## TlLaGeSe4 [Pbca], Sb incorporated on the Ge sublattice (Sb_{Ge})
r2SCAN+rVV10 with HSE06 band edges results
remark: further charges may be stable
(+/-) defect level above the top of the valence band: 1.08 eV
(+/-) defect level below the bottom of the conduction band: 0.91 eV

## FeNi3Zn2 [P4/mmm]
DFT-r2SCAN results
450 nm reflectance: 54 %
550 nm reflectance: 59 %
633 nm reflectance: 63 %
650 nm reflectance: 64 %

## Y3NiPt2Sn3 [P-62m]
DFT-r2SCAN results
DOS at the Fermi level (SOC included): 0.29 per eV per atom

## C6F4I2 [P21/c]
r2SCAN+D3(BJ) results
atomic volume: 17.6 Å³/atom
observed: volume 17.39 Å³/atom (180 K, diffraction)

## Ca2MgO3 [P-3m1]
DFT-r2SCAN results
effective LO phonon energy ħω_LO: 74 meV

## MgTa2Ni9 [P4/mmm]
DFT-r2SCAN results
ρ × λ (worst axis): 78.1 ×10⁻¹⁶ Ω m²

## TiAuIn [P6_3/mmc]
DFT-r2SCAN results
absolute value of eQV_zz/h at the indium nucleus: 306 MHz
highest zero-field quadrupole resonance frequency of the In nuclei: 51.1 MHz

## Sc4NiSi8 [Pmm2]
DFT-r2SCAN results
unscreened plasma frequency: 4.17 eV
rms electron group velocity at E_F: 6.48 ×10⁵ m/s
ρλ: 19.5 ×10⁻¹⁶ Ω m²
smallest intraband plasma frequency: 1.99 eV
largest principal value of ω_p: 5.22 eV
ρλ product along the best axis: 12.5 ×10⁻¹⁶ Ω m²

## ordered In0.4Ga0.6Sb0.2As0.8 [R3m]
DFT-PBEsol results
atomic volume: 26.0 Å³/atom

## FeRuRh6 [P4/mmm]
r2SCAN + SOC results
magnetic anisotropy constant K: 0.19 MJ/m³
magnetocrystalline anisotropy energy: 0.13 meV per magnetic atom

## Fe2Co [P-3m1]
DFT-r2SCAN results
lowest Γ-point phonon frequency excluding acoustic modes (imaginary reported as negative): 213.9 cm-1

## double perovskite Ba2NiMoO6, temperature: 300
Boltzmann equation in PET-OMat, on a structure that the potential relaxed and DFT didn't results
remark: without scattering by spins
BTE-calculated LTC along the b axis at room temperature using a machine-learning force field (MLFF): 5.67 W m-1 K-1
c-axis lattice thermal conductivity at room temperature from the Boltzmann transport equation with a machine-learned potential: 5.67 W m-1 K-1

## AgCoPtO4 [Imma]
r2SCAN+U results
energy above the convex hull: 57 meV/atom
theoretical density: 8.84 g/cm^3
E_form (SOC): -0.799 eV atom⁻¹

## NbGa3 [I4/mmm]
DFT-r2SCAN results
electronic density of states at the Fermi level N(E_F): 0.15 per eV per atom

## stannite Cu2CdSiTe4
r2SCAN+rVV10 results
orientation-averaged linear expansion coefficient α(300 K): 8.6 10⁻⁶/K
mean coefficient of linear thermal expansion from 300 to 1000 K: 9.1 10⁻⁶/K
coefficient of thermal expansion at room temperature in the full quasiharmonic approximation: 9.1 10⁻⁶/K
Grüneisen parameter γ at room temperature: 1.01
(∂P/∂T)_V at room temperature: 1.4 MPa/K
zero-point lattice expansion ΔV/V: 0.39 % of volume

## K2TiI4Cl2 [C2/m]
r2SCAN+rVV10 results
potassium 3p occupation number per atom: 6.0
K 3p-band center vs. VBM (occupied states): -13.19 eV
titanium 3d occupation number per atom: 2.5
Ti 3d-band center vs. VBM (occupied states): -2.89 eV
iodine 5p occupation number per atom: 5.4
I 5p-band center vs. VBM (occupied states): -1.60 eV

## Mg3Hf2ZrN6 [C2/m]
DFT-r2SCAN results
electric field gradient (EFG) V_zz at hafnium nuclei: 4.75 ×10²¹ V/m²
(V_xx − V_yy)/V_zz at the Hf site: 0.03
absolute value of eQV_zz/h at the hafnium nucleus: 387 MHz
highest zero-field quadrupole resonance frequency of the Hf nuclei: 83.0 MHz
electric field gradient (EFG) V_zz at zirconium nuclei: 2.45 ×10²¹ V/m²
(V_xx − V_yy)/V_zz at the Zr site: 0.05

## LaNiSb [P-6m2]
DFT-r2SCAN results
ρ × λ (worst axis): 34.7 ×10⁻¹⁶ Ω m²

## Sr2CuIn7 [P-4m2]
DFT-r2SCAN results
calculated band gap E_g: 0.00 eV

## La6InAgZn4 [I4/mmm], uniaxial strain ε = -1.2% along [001]
DFT-PBEsol results
lowest Γ-point phonon frequency excluding acoustic modes (imaginary reported as negative): 25.04 cm-1

## InGaOSe2 [Cc]
DFT-HSE06 results
calculated band gap E_g: 2.38 eV

## Cu3Au-type MnNi3, Ga incorporated on the Ni sublattice (Ga_{Ni}), 1 of 24 replaced
r2SCAN+rVV10 results
density of electronic states g(E) within roughly 0.4 eV on either side of the Fermi level: 0.618 states/eV per atom
spin polarization near the Fermi level: -26.02 %
maximum spin magnetic moment on a single atom: 3.611 μ_B

## Y3Al2Si4 [C2/m]
DFT-r2SCAN results
electronic density of states at the Fermi level N(E_F): 0.38 per eV per atom

## CH3ClN4O4 [P21/c]
r2SCAN+rVV10 results
chlorine 3p occupation number per atom: 1.4
Cl 3p-band center vs. VBM (occupied states): -7.00 eV
oxygen 2p occupation number per atom: 4.7
O 2p-band center vs. VBM (occupied states): -2.50 eV

## Sn4S5 [I4/m], (110)-plane biaxial strain: +1.2%
DFT-r2SCAN results
density of electronic states g(E) within roughly 0.2 eV on either side of the Fermi level: 0.404 states/eV per atom
strain energy E_s: 1.915 meV/atom
mean in-plane stress σ_∥ (positive = tensile): 1.035 GPa

## ponomarevite (K4Cu4OCl10)
r2SCAN shifted to the HSE06 gap results
long-wavelength refractive index: 1.73
high-frequency dielectric constant: 3.00
index of refraction at 589 nm: 1.79
double refraction at long wavelengths: 0.017
optical anisotropy Δn (589 nm): 0.026
Abbe's number: 13

## Sr2MnSn2O8 [C2/m]
r2SCAN+U results
K/G: 2.34
v_l: 5.79 km s⁻¹
transverse elastic wave velocity v_t: 3.02 km s⁻¹
average speed of sound: 3.38 km s⁻¹
T_D: 418 K
κ_min: 1.1 W m-1 K-1

## CuFe2S4 [R3m], double counting: fixed, kelvin: 600
PBEsol+DMFT at 600 K with a fixed double counting, paramagnetic results
DMFT gap in the paramagnetic phase: 0.0 eV
DFT+DMFT mass enhancement factor: 2.00
electronic specific heat coefficient γ per formula unit from dynamical mean-field theory: 38.6 mJ/(mol K²)
largest long-lived local moment along one axis in paramagnetic DMFT: 1.00 μ_B
maximum instantaneous local moment along a single axis (DMFT): 1.86 μ_B

## ScInTe3 [Cmc21], Zr on Sc's site, in the growth that favours it most
r2SCAN+rVV10 with HSE06 band edges results
charge-state +1 formation energy (E_F at the VB maximum): 0.09 eV
charge-state 0 formation energy (E_F at the VB maximum): 0.98 eV

## Sc2S [P-3m1]
vdW-DF-cx results
density of electronic states g(E) within roughly 0.2 eV on either side of the Fermi level: 0.985 states/eV per atom
average v_F: 2.167 10⁵ m/s

## YOF [Pnma], Ni on Y's site
r2SCAN with HSE06 band edges results
(+/0) defect level above the top of the valence band: 0.68 eV
donor ionization energy (+/0): 5.97 eV
acceptor ionization energy (0/-): 2.50 eV
(0/-) defect level below the bottom of the conduction band: 4.16 eV
(-/2-) defect level above the top of the valence band: 4.47 eV
(-/2-) defect level below the bottom of the conduction band: 2.18 eV

## Ba2NiCu3Si2 [P3m1]
DFT-r2SCAN results
rigidity modulus: 29.1 GPa
tensile modulus: 76.4 GPa
Poisson's ratio σ: 0.31
theoretical density: 5.78 g/cm^3
K: 66.5 GPa
universal elastic anisotropy (A_U): 3.5